Computed values

| Formula | Symmetry | System | Theory | Remark | Result | measured |
|---|---|---|---|---|---|---|
| PbSnTe₂ | P4/mmm, tetragonal | +1.5% strain applied along the [100] axis | vdW-DF | - | atomic volume 37.3 A^3/atom | - |
| AuAg₂Sn | P6̄m2, hexagonal | - | GGA-PBEsol | - | formation energy 0.05 eV atom⁻¹ | - |
| La₃YO₆ | Pm, monoclinic | -1% (001) biaxial strain | SCAN | - | average electron effective mass 1.21 m0 | - |
| ZnTlGaO4 | R3m | at 3 GPa | GGA-PBEsol | doubtful | reciprocal of the direction-averaged inverse hole effective mass 0.631 m0 | - |
| Ca2Mg2WSb2O12 | C2/m | - | r²SCAN | - | atomic volume 13.1 A^3/atom | - |
| Ir₂ZnAl | Fm3̄m, cubic | - | r²SCAN | - | total magnetic moment per atom 0.00 μB per atom | - |
| Na₂PdPt | Fm3̄m, cubic | - | DFT-LDA | - | atomic volume 16.2 A^3/atom | - |
| MgNbC₂O₅ | C2/m, monoclinic | - | r2SCAN+rVV10 | - | lowest optical phonon frequency 81 1/cm; highest Γ-point phonon frequency including LO–TO splitting 1838 1/cm; total bandwidth of hyperbolic dispersion 657 1/cm; lowest polar phonon frequency 81 1/cm | - |
| Rh₅Sn₇ | I4mm, tetragonal | - | r²SCAN | - | spin polarization of the current (negative for minority spin) 0.0 %; lowest Drude plasma frequency in any crystal direction 2.36 eV; largest principal value of the plasma frequency tensor 3.18 eV; ρ × λ 25.7 10⁻¹⁶ Ω m²; ρ0λ along the optimal transport axis 22.7 10⁻¹⁶ Ω m²; resistivity–mean free path product along the least favorable axis 35.0 10⁻¹⁶ Ω m² | - |
| orthorhombic BaZn₂As₂ | - | - | r2SCAN+rVV10 | - | density 6.09 g cm⁻³; signed distance to the hull of all other phases (positive above) -121 meV per atom; cohesive energy 3.19 eV atom⁻¹ | - |
| Cr3S4-type FeTi₂S₄ | - | (001) surface, 5.3 Å slab | GGA-PBE | - | DOS within ~0.2 eV of EF 0.925 states/eV per atom; DOS spin polarization near EF -40.86 %; maximum site-projected spin moment 2.873 μB | - |
| HfSiC₂ | R3m, rhombohedral | +1.2% (0001) biaxial strain | GGA-PBEsol | without LO-TO splitting | highest optical phonon frequency at Γ 772 1/cm | - |
| BaCo2P2 | I4/mmm | - | GGA-PBEsol | - | formation energy -0.92 eV atom⁻¹ | - |
| RbAuCl₃ | C2/m, monoclinic | - | r2SCAN+rVV10 | - | density 4.59 g cm⁻³; signed distance to the hull of all other phases (positive above) -1 meV per atom; cohesive energy 2.97 eV atom⁻¹ | - |
| KBaSi₄ | C222₁, orthorhombic | - | r²SCAN | - | density 3.21 g cm⁻³; signed distance to the hull of all other phases (positive above) 104 meV per atom; cohesive energy 3.76 eV atom⁻¹; total density of states (TDOS) at EF 0.51 per eV per atom | - |
| NaCaLuF₆ | P3, trigonal | - | r2SCAN0 | - | atomic volume 11.7 A^3/atom | - |
| LaBiReO₅ | C2/m, monoclinic | - | r²SCAN | - | density 8.43 g cm⁻³; signed distance to the hull of all other phases (positive above) 62 meV per atom; cohesive energy 5.71 eV atom⁻¹ | - |
| MnFe2O4 | Imma | - | HSE | - | HSE06 band gap 1.25 eV | MnFe2O4 (Fd-3m): optical gap 1.5 eV (nanostructure, 6 nm, diffuse reflectance) |
| Cr₂Ir₂C | R3̄m, rhombohedral | - | r²SCAN | - | 1/α at 30.4 nm (TDDFT) 17.0 nm; 1/α at 58.4 nm (TDDFT) 3.9 nm; reflectance at a wavelength of 30.4 nm from time-dependent density functional theory 1.51 %; reflectance at a wavelength of 58.4 nm from time-dependent density functional theory 33.1 % | - |
| ScCd₃ | Pm3̄m, cubic | - | r²SCAN | - | formation energy -0.22 eV atom⁻¹ | - |
| Li₃Al₃SiCl₁₆ | P4̄3n, cubic | - | r²SCAN | - | formation energy -1.81 eV atom⁻¹ | - |
| ordered AlP₀.₅As₀.₅ | R3m, rhombohedral | - | GGA-PBEsol | - | average electron effective mass 0.32 m0 | - |
| SrAuN | Pnma, orthorhombic | - | r2SCAN+rVV10 | - | density 9.01 g cm⁻³; signed distance to the hull of all other phases (positive above) 235 meV per atom; cohesive energy 4.01 eV atom⁻¹ | - |
| cubic perovskite AgZnF₃ | - | - | r²SCAN | - | total magnetic moment per atom 0.00 μB per atom | - |